composition	unit cell volume (measured) [Å³]
Mg3Cr2Si3O12 (Ia-3d, Z = 8, diffraction)	1580